Simulation summary

When BeMn8SiB10O24Te2 (P-4) is calculated with r2SCAN+U, the mass per unit volume is 3.96 g/cm³ and the signed distance to the hull of all other phases (positive above) is 26 meV/atom. When the PbTe(100)/AlP(110) interface is calculated with r2SCAN+rVV10, the interfacial work of separation is 0.643 J/m², the closest atomic contact across the interface is 2.50 Å and the interface dipole is -0.845 eV. We ran r2SCAN with HSE06 band edges on the Rh vacancy in Ba4 O8 Rh1 Sb1 (#65) (at the allowed chemical potentials that minimize its formation energy) (remark: further charges may be stable) and found that its defect formation enthalpy with the Fermi energy at midgap is 2.61 eV. We ran r2SCAN on O6 Pd3 Sc1 (#65) and found that its palladium 4d occupation number per atom is 8.2, its E_F-referenced center of mass of the occupied Pd 4d partial DOS is -3.94 eV, its scandium 3d occupation number per atom is 1.1, its E_F-referenced center of mass of the occupied Sc 3d partial DOS is -4.82 eV, its oxygen 2p occupation number per atom is 4.9 and its E_F-referenced center of mass of the occupied O 2p partial DOS is -4.92 eV. When Al3 C3 Mo4 Sc2 (#15) is calculated with r2SCAN, the scandium 3d occupation number per atom is 1.8, the E_F-referenced center of mass of the occupied Sc 3d partial DOS is -2.34 eV, the molybdenum 4d occupation number per atom is 5.2, the E_F-referenced center of mass of the occupied Mo 4d partial DOS is -3.27 eV, the aluminum 3p occupation number per atom is 2.4 and the E_F-referenced center of mass of the occupied Al 3p partial DOS is -3.23 eV. When P2 Se6 Zr1 (#146) (T = 300 K) is calculated with r2SCAN+rVV10, the v_median of heat carriers along the axis of largest κ is 1.4 km/s and the median relaxation time of heat-carrying phonons along the highest-κ direction is 16 ps. When the NiAs(10-10)/LiTa3O8(110) interface is calculated with r2SCAN+rVV10, the closest atomic contact across the interface is 1.96 Å and the interface dipole is -0.233 eV. We ran r2SCAN+D3(BJ) on Ga4 In2 S3 Se2 Te1 (#8) and found that its average electron effective mass is 0.27 m₀. We ran r2SCAN+rVV10 on C12H19N5O2 (P-1) and found that its elastic tensor component C24 is -1.9 GPa, its elastic tensor component C25 is 1.8 GPa, its elastic tensor component C26 is 1.9 GPa, its elastic tensor component C34 is -1.0 GPa, its elastic tensor component C35 is 3.0 GPa and its elastic tensor component C36 is -0.2 GPa. When Cs3 O4 P1 (#62) is calculated with r2SCAN, the linear pressure coefficient of E_g is 147 meV/GPa, the calculated V(dE_g/dV) is -4.59 eV, the calculated logarithmic volume derivative of the minimum direct bandgap is -4.59 eV and the hydrostatic bulk modulus is 31.2 GPa. We ran PBEsol+DMFT on As1 Mn5 (#65) and found that its calculated band gap is 0.00 eV. When O1 Pd2 Sr6 (#14) is calculated with r2SCAN, the nearest-neighbour bond length d(Sr–O) is 2.57 Å and the nearest-neighbour bond length d(Sr–Pd) is 3.05 Å. We ran HSE06 on an Ag-for-In substitution in a-In40O60 (mean value for the sites sampled) (remark: this method missed its lab check; a learned potential made the glass; often inside a band) and found that its vertical level position in the gap measured from E_V, charge change -1 to -2 is 3.23 eV and its vertical transition level (-1 → -2), depth below the conduction band minimum is -1.13 eV. When KFeP2O7 (P21/c) is calculated with r2SCAN+U, the principal component of the electric field gradient at the potassium site is -1.29 ×10²¹ V/m², the K quadrupolar asymmetry parameter η_Q is 0.33, the absolute value of the nuclear quadrupole coupling constant of potassium is 1.88 MHz, the highest nuclear quadrupole resonance frequency of potassium is 0.957 MHz, the principal component of the electric field gradient at the iron site is 1.52 ×10²¹ V/m² and the Fe quadrupolar asymmetry parameter η_Q is 0.33. We ran HSE06 on O6 Ta3 W1 (#146) and found that its formation enthalpy is -1.89 eV atom⁻¹. We ran HSE06 on an Os-for-Ti substitution in a-O66.67Ti33.33 (mean value for the sites sampled) (remark: this method failed its lab check; a learned potential made the glass) and found that its (1+/2+) level relative to the valence band maximum is 1.82 eV, its (1+/2+) level's depth below the conduction band minimum is 2.42 eV, its (0/1+) level relative to the valence band maximum is 2.68 eV, its (0/1+) level's depth below the conduction band minimum is 1.56 eV, its (1-/0) level relative to the valence band maximum is 3.28 eV and its (1-/0) level's depth below the conduction band minimum is 0.97 eV. When C2 O4 Pt1 (#14) is calculated with CAM-B3LYP, the calculated lowest direct bandgap is 5.924 eV and the median ħω of optical transitions is 12.94 eV. We ran r2SCAN on LaAsO4 (I41/amd) and found that its energy spacing of the two uppermost valence bands is 0.00 eV. When Ga5 Mn1 Ni6 (#65) is calculated with r2SCAN, the elastic tensor component C44 is 103 GPa, the elastic tensor component C55 is 105 GPa and the elastic tensor component C66 is 12.4 GPa. When Fe3O2F4 (C2/m) is calculated with r2SCAN+U, the E_above_hull is 40 meV/atom and the mass per unit volume is 4.47 g/cm³. When an Al-for-C substitution in B4 C1 (#8) (2a position with (x, y, z) = (0.82, 0, 0.7)) is calculated with HSE06, the (0/1+) level relative to the valence band maximum is 2.20 eV and the (0/1+) level's depth below the conduction band minimum is 1.59 eV. We ran r2SCAN on TiGe2O6 (C2/c) (at 600 K) and found that its 3rd-order/2nd-order force ratio in percent for thermal displacements with classical statistics is 21, its 100 × τ_4ph⁻¹/τ_total⁻¹ for heat-carrying modes is 40 and its coherence contribution to lattice thermal conductivity in percent is 39. When BaRuO3 (P21/m) is calculated with MACE-MPA-0 (machine-learned potential), the volume is 15.0 Å3/atom. Experiment gives BaRuO3 (R-3m) a volume of 13.78 Å³/atom (diffraction). When Mn2FePtNi4 (P-1) is calculated with HLE17, the net magnetization is 1.62 μB per atom. When the (10-11) surface of RbZn2InO4 (R-3m) is calculated with r2SCAN, the surface energy γ is 0.68 J/m². When As vacancy in Cs3AsS4 (Pnma) is calculated with r2SCAN+rVV10 with HSE06 band edges, the unpaired-spin count for q = +2 is 1, the unpaired-spin count for q = +1 is 0.00, the unpaired-spin count for q = -1 is 0.00 and the unpaired-spin count for q = -3 is 0.00. We ran HSE06 on an interstitial Ag atom in a-Nb28.57O71.43 (mean value for the sites sampled) (remark: this method failed its lab check; a learned potential made the glass; only 1 of 6 sites gave a value) and found that its Anderson effective correlation energy U for the +2 charge state is 0.40 eV. When B2 Cd3 O6 (#58) (T = 300 K) is calculated with r2SCAN, the lattice contribution to the thermal conductivity is 3.5 W m⁻¹ K⁻¹, the lattice thermal conductivity without isotope scattering is 3.6 W m⁻¹ K⁻¹, the κ_lat (grain size 100 nm) is 2.4 W m⁻¹ K⁻¹, the lattice contribution to the thermal diffusivity is 1.4 mm²/s, the volumetric specific heat at constant volume is 2.44 MJ/(m³ K) and the heat-capacity-weighted phonon–phonon linewidth in per cent of frequency is 3.3. We ran r2SCAN shifted to the HSE06 gap on Ag3 F8 (#14) and found that its static index of refraction (electronic only) is 2.02, its ε_∞ is 4.09, its refractive index n (λ = 589 nm) is 2.23, its birefringence Δn at long wavelengths is 0.538, its 589 nm birefringence is 0.707 and its threshold energy for direct absorption of 1 per micrometer is 2.50 eV. We ran PBEsol on Al1 In1 N4 Sc2 (#8) and found that its static ε_r is 41.1. When Ba1 S3 (#113) is calculated with r2SCAN+rVV10, the net magnetization is 0.00 μB per atom. We ran r2SCAN on Fe1 Rh1 Sb6 (#12) and found that its ⟨q_Bader⟩(Fe) is 0.07 e, its ⟨q_Bader⟩(Rh) is -0.61 e and its ⟨q_Bader⟩(Sb) is 0.09 e.